Experimental results

By experiment, one obtains for BaZrO3 (Pm-3m, relative to liquid water, for O) an NMR chemical shift of 376 ppm.